Computed values

formula & symmetry & system & theory & remark & result & experiment \\
\hline
Ba1 P2 Pd1 & Amm2, No. 38 & - & DFT-HSE06 & - & calculated energy band gap 0.00 eV & - \\
Ba1 Ca1 Mg1 P1 Sb1 & Cmc2$_1$, No. 36 & at a temperature of 300 K & r2SCAN+rVV10 & - & single-grain lattice thermal conductivity κ$_l$ (a axis, 100 nm grain) 2.7 W/mK; grain-interior phonon thermal conductivity parallel to b at 100 nm grain size 1.3 W/mK; phonon thermal conductivity in the c direction inside one 100 nm grain 1.4 W/mK & - \\
Fm-3m Au(110) on P63mc InN(11-20) & - & - & r2SCAN+rVV10 & this method failed a lab check: work of separation & separation work 1.70 J/m² & - \\
C2/c Bi$_2$Se$_3$O$_{10}$(100) covered by C2/m Ni$_3$Sn$_4$(100), fit 2 & - & - & r2SCAN+rVV10 & this method failed a lab check: work of separation & separation work 0.676 J/m² & - \\
Ag1 Fe1 Zn2 & P4/mmm, No. 123 & - & PBEsol+SOC & - & electronic DOS in a window of about ±0.2 eV centered on the Fermi energy 0.451 states/eV per atom; largest single-site spin moment (m$_{max}$) 2.106 Bohr magnetons; maximum on-site orbital magnetic moment (absolute value) 0.062 Bohr magnetons & - \\
C2 In2 Nb1 Ta3 & P3m1, No. 156 & - & DFT-r2SCAN & - & ρλ product along the least favorable axis 26.3 ×10⁻¹⁶ Ω m² & - \\
C7H15BrN2O & P21 & - & DFT-HSE06 & - & calculated energy band gap 6.19 eV & - \\
B2 TiRu & Pm-3m & - & OFR2 & - & average volume per atom 14.2 Å3/atom & volume = 14.47 Å³/atom (diffraction) \\
Ag2 O4 Zn1 & I4$_1$/a, No. 88 & - & r2SCAN with spin–orbit coupling & The undoped crystal's own electrons and holes change the coefficient by 10 μV/K or more up to 10¹⁹ per cm³ at 900 K, and the second set's often at heavier doping and lower temperature too. Those values, of which some even have their sign reversed, hang on the gap, and on giving electrons and holes the same relaxation time. r2SCAN usually makes a gap too narrow. HSE06 gives these bands a gap of 2.18 eV & intrinsic Seebeck coefficient along the a axis at 600 K 90 μV/K; intrinsic Seebeck coefficient along the a axis at 900 K 62 μV/K; undoped thermopower at 600 K with ∇T along c -733 μV/K; undoped thermopower at 900 K with ∇T along c -526 μV/K & - \\
Tb5 Tl3 & I4/mcm, No. 140 & - & DFT-r2SCAN & - & electron count per formula unit in the interstitial region 0.11 & - \\
Mn1 Se8 Ti4 & R-3m, No. 166 & - & DFT-r2SCAN & - & average volume per atom 22.0 Å3/atom & - \\
C6H6CeNO8S & P-1 & - & r2SCAN+rVV10 & - & mean Bader atomic volume of nitrogen 8.7 Å³; mean Bader atomic volume of hydrogen 4.3 Å³; mean Bader atomic volume of cerium 16.9 Å³; mean Bader atomic volume of carbon 9.1 Å³; mean Bader atomic volume of oxygen 15.2 Å³; mean Bader atomic volume of sulfur 3.5 Å³ & - \\
H9 In1 N2 O8 P2 & Fdd2, No. 43 & - & DFT-r2SCAN & - & max. electronic part of the linear EO coefficient r 0.60 pm/V & - \\
B2 Mo1 Nb2 Ru5 & P4/mbm, No. 127 & - & DFT-r2SCAN & - & unscreened Drude plasma energy 3.52 eV; minimum unscreened plasma energy over polarizations 1.28 eV; total solar absorptance of an opaque surface 42 %; light transmittance τ$_v$ of a 10 nm layer 10 %; hyperbolic window width 0.53 eV; average interband ε₂ between 800 and 2500 nm 18 & - \\
Ag1 Ge2 La2 Pd1 & P-6m2, No. 187 & - & DFT-PBEsol & - & resistivity–mean free path product in the basal plane 18.37 10⁻¹⁶ Ω m²; out-of-plane (c-axis) ρλ product 86.70 10⁻¹⁶ Ω m²; ν$_{VRH}$ 0.337; v$_L$ (polycrystal) 4.014 km s⁻¹; polycrystalline transverse sound velocity 1.990 km s⁻¹; Debye temperature from elastic constants 234.3 K & - \\
Sr2InGa7 & P-4m2 & - & DFT-r2SCAN & - & interband contribution to ε$_2$ at 3 eV 20; interband contribution to ε$_2$ at 5 eV 4.8 & - \\
Ag15Cd8ZnGe7BSe32 & P1 & - & DFT-PBEsol & - & average volume per atom 25.2 Å3/atom & - \\
As1 Au2 P1 Sr2 & P-6m2, No. 187 & - & DFT-PBEsol & - & lowest zone-center optical phonon frequency (negative if imaginary) 55.52 cm^-1 & - \\
BaCuZnP2 & C2/m & - & DFT-r2SCAN & - & EFG tensor eigenvalue V$_{zz}$ for Ba 10.4 ×10²¹ V/m²; electric field gradient asymmetry η at the barium nucleus 0.55; absolute value of the nuclear quadrupole coupling constant of barium 59.2 MHz; max. NQR freq. (Ba) 31.1 MHz; EFG tensor eigenvalue V$_{zz}$ for Cu 2.74 ×10²¹ V/m²; electric field gradient asymmetry η at the copper nucleus 0.12 & - \\
Ir1 La1 Rh1 Sb2 & P4/nmm, No. 129 & - & DFT-r2SCAN & - & logarithmic derivative of the magnetic moment with respect to volume 2.10; hydrostatic bulk modulus 131 GPa & - \\
orthorhombic lithium titanyl phosphate & - & - & DFT-r2SCAN & - & shear modulus 66.0 GPa; Young's modulus 165 GPa; Poisson's ratio 0.25; theoretical density 3.23 g cm⁻³; hydrostatic bulk modulus 107 GPa; elastic anisotropy index Aᵁ 0.50 & - \\
pentacene & P2$_1$, No. 4 & $\mathrm{V_{C}}$ defect, Wyckoff position 2a at (0.4, 0.46, 0.58), chemical potentials set by the host's decomposition phases & r2SCAN+rVV10 with HSE06 band edges & - & E$_{form}$ at the VBM (q = 0) -0.03 eV; E$_{form}$ at the VBM (q = -1) 3.54 eV & - \\
PbSe2 & I4/mcm & - & optPBE-vdW & - & lowest zone-center optical phonon frequency (negative if imaginary) -27.92 cm^-1 & - \\
Cu1 In4 Pt1 & P4/mmm, No. 123 & - & DFT-r2SCAN & - & hyperbolic window width 0.00 eV; average interband ε₂ between 800 and 2500 nm 30 & - \\